With PBEsol, we obtain for A15 Nb₃Sb a V/N of 17.9 Å³ per atom. As measured, it has a volume of 18.24 Å³/atom (diffraction).
With PBEsol, we obtain for rorisite (CaFCl) (+3% equibiaxial strain in (001)) a V/N of 17.1 Å³ per atom. Experimentally, unstrained CaFCl (P4/nmm) has a volume of 17.23 Å³/atom (diffraction).